We ran r2SCAN on NiV3O6 (nickel vanadium oxide) (#146) and found that its largest atomic magnetic moment is 1.51 Bohr magnetons, its magnetic polarization J is 0.36 T, its abs(P(EF)) is 100 % and its min(E_non-FM) − EFM is -53 meV per magnetic atom.
We ran r2SCAN on SmFe4B (samarium iron boride) (#191) (remark: 4f moments left out) and found that its largest atomic magnetic moment is 2.81 Bohr magnetons, its magnetic polarization J is 1.22 T, its abs(P(EF)) is 13 % and its min(E_non-FM) − EFM is 19 meV per magnetic atom.
We ran r2SCAN+rVV10 on In2Ti3Cl8 (indium titanium chloride) (#160) and found that its largest atomic magnetic moment is 0.96 Bohr magnetons, its magnetic polarization J is 0.00 T and its min(E_non-FM) − EFM is -20 meV per magnetic atom.
When UCo5 intermetallic (#166) is calculated with r2SCAN, the largest atomic magnetic moment is 2.15 Bohr magnetons, the magnetic polarization J is 0.73 T and the abs(P(EF)) is 60 %.
We ran r2SCAN+U+rVV10 on VSiF7 (P1) (remark: the magnetic order is undecided) and found that its largest atomic magnetic moment is 1.54 Bohr magnetons, its magnetic polarization J is 0.19 T and its min(E_non-FM) − EFM is 0.0 meV per magnetic atom.
We ran r2SCAN on Sr3O2 (P-1) (remark: the magnetic order is undecided) and found that its largest atomic magnetic moment is 0.09 Bohr magnetons, its magnetic polarization J is 0.00 T and its abs(P(EF)) is 28 %.
We ran r2SCAN on MnGa2Al intermetallic (#2) and found that its largest atomic magnetic moment is 3.33 Bohr magnetons, its magnetic polarization J is 0.00 T and its abs(P(EF)) is 0.00 %.
When Zn15PdO12S4 (#1) is calculated with r2SCAN (remark: the magnetic order is undecided), the largest atomic magnetic moment is 1.00 Bohr magnetons and the magnetic polarization J is 0.05 T.
We ran r2SCAN on MnV3N4 (manganese vanadium nitride) (#221) (remark: the magnetic order is undecided) and found that its largest atomic magnetic moment is 3.11 Bohr magnetons, its magnetic polarization J is 0.00 T, its abs(P(EF)) is 0.00 % and its min(E_non-FM) − EFM is -94 meV per magnetic atom.
We ran r2SCAN on tetragonal Mn2FeGa and found that its largest atomic magnetic moment is 3.68 Bohr magnetons, its magnetic polarization J is 0.22 T and its abs(P(EF)) is 42 %. Experimentally, Mn2FeGa (tetragonal Heusler (D0_22-type), I4/mmm) has a saturation moment per atom of 0.1775 μB (5 K, magnetometry).
When Y2BiNiO6 (yttrium bismuth nickel oxide) (#1) is calculated with r2SCAN+U+rVV10, the largest atomic magnetic moment is 1.69 Bohr magnetons, the magnetic polarization J is 0.00 T and the min(E_non-FM) − EFM is -2 meV per magnetic atom.
We ran r2SCAN+U+rVV10 on CoSbF6 (P1) and found that its largest atomic magnetic moment is 2.61 Bohr magnetons, its magnetic polarization J is 0.00 T and its min(E_non-FM) − EFM is -8 meV per magnetic atom.
We ran r2SCAN+rVV10 on Ag2ZrF7 (P21/c) and found that its largest atomic magnetic moment is 0.47 Bohr magnetons, its magnetic polarization J is 0.09 T and its min(E_non-FM) − EFM is 10 meV per magnetic atom.
When Mn5FeCr6N12 (manganese iron chromium nitride) (#8) is calculated with r2SCAN, the largest atomic magnetic moment is 3.28 Bohr magnetons, the magnetic polarization J is 0.00 T, the abs(P(EF)) is 0.00 % and the min(E_non-FM) − EFM is -122 meV per magnetic atom.
We ran r2SCAN+U+rVV10 on WCl3 (tungsten chloride) (#193) and found that its largest atomic magnetic moment is 1.83 Bohr magnetons and its magnetic polarization J is 0.00 T.
We ran r2SCAN+rVV10 on YMnTe3 (yttrium manganese telluride) (#62) and found that its largest atomic magnetic moment is 4.06 Bohr magnetons, its magnetic polarization J is 0.35 T, its abs(P(EF)) is 91 % and its min(E_non-FM) − EFM is 42 meV per magnetic atom.
When Fe5Co24 intermetallic (#217) is calculated with r2SCAN, the largest atomic magnetic moment is 3.14 Bohr magnetons, the magnetic polarization J is 2.11 T, the abs(P(EF)) is 73 % and the min(E_non-FM) − EFM is 41.2 meV per magnetic atom.
When FeHfNS2 (#156) is calculated with r2SCAN+rVV10, the largest atomic magnetic moment is 3.58 Bohr magnetons, the magnetic polarization J is 0.00 T, the abs(P(EF)) is 98 % and the min(E_non-FM) − EFM is -321 meV per magnetic atom.
We ran r2SCAN+U on PbBiMnO4 (lead bismuth manganese oxide) (#114) and found that its largest atomic magnetic moment is 3.37 Bohr magnetons, its magnetic polarization J is 0.00 T and its min(E_non-FM) − EFM is -1 meV per magnetic atom.
We ran r2SCAN+U on Ba4Sr4PbFe4Sn2O16Cl6 (#115) and found that its largest atomic magnetic moment is 3.83 Bohr magnetons, its magnetic polarization J is 0.00 T and its min(E_non-FM) − EFM is -172 meV per magnetic atom.
When TaCo4Ga3 intermetallic (#139) is calculated with r2SCAN, the largest atomic magnetic moment is 0.84 Bohr magnetons, the magnetic polarization J is 0.317 T, the abs(P(EF)) is 11 % and the min(E_non-FM) − EFM is 8 meV per magnetic atom.
We ran r2SCAN on Ag2MnGeS4 (I-4) and found that its largest atomic magnetic moment is 4.17 Bohr magnetons, its magnetic polarization J is 0.00 T and its min(E_non-FM) − EFM is -7 meV per magnetic atom.
When ZrNi3Ge2 (zirconium nickel germanide) (#12) is calculated with r2SCAN+rVV10 (remark: the magnetic order is undecided), the largest atomic magnetic moment is 0.24 Bohr magnetons, the magnetic polarization J is 0.00 T, the abs(P(EF)) is 0.00 % and the min(E_non-FM) − EFM is -2 meV per magnetic atom.
We ran r2SCAN on TiRu2O6 (P21/c) and found that its largest atomic magnetic moment is 0.92 Bohr magnetons, its magnetic polarization J is 0.00 T and its abs(P(EF)) is 0.00 %.
When K3OsNb2O9 (potassium osmium niobium oxide) (#194) is calculated with r2SCAN, the largest atomic magnetic moment is 1.03 Bohr magnetons, the magnetic polarization J is 0.00 T and the min(E_non-FM) − EFM is -197 meV per magnetic atom.
When Ta3Co4Zn intermetallic (#229) is calculated with r2SCAN, the largest atomic magnetic moment is 1.37 Bohr magnetons, the magnetic polarization J is 0.52 T, the abs(P(EF)) is 81 % and the min(E_non-FM) − EFM is 85.1 meV per magnetic atom.
We ran r2SCAN on GdZr3N4 (Pm-3m) and found that its largest atomic magnetic moment is 6.82 Bohr magnetons, its magnetic polarization J is 0.00 T, its abs(P(EF)) is 0.00 % and its min(E_non-FM) − EFM is -20 meV per magnetic atom.
When A15 Ta3Au is calculated with r2SCAN (remark: the magnetic order is undecided), the largest atomic magnetic moment is 0.07 Bohr magnetons, the magnetic polarization J is 0.07 T, the abs(P(EF)) is 2 % and the min(E_non-FM) − EFM is 1 meV per magnetic atom.
We ran r2SCAN on HfVPd6 (Fm-3m) and found that its largest atomic magnetic moment is 1.90 Bohr magnetons, its magnetic polarization J is 0.17 T, its abs(P(EF)) is 62 % and its min(E_non-FM) − EFM is 13.5 meV per magnetic atom.
When KGdS4 (potassium gadolinium sulfide) (#125) is calculated with r2SCAN, the largest atomic magnetic moment is 6.99 Bohr magnetons, the magnetic polarization J is 0.00 T and the min(E_non-FM) − EFM is -4 meV per magnetic atom.
We ran PBE0 on TiV2O4 (titanium vanadium oxide) (#227) and found that its largest atomic magnetic moment is 2.15 Bohr magnetons, its magnetic polarization J is 0.00 T and its min(E_non-FM) − EFM is -233 meV per magnetic atom.
We ran r2SCAN on TaMoCrC (tantalum molybdenum chromium carbide) (#129) and found that its largest atomic magnetic moment is 2.91 Bohr magnetons, its magnetic polarization J is 0.00 T and its abs(P(EF)) is 0.00 %.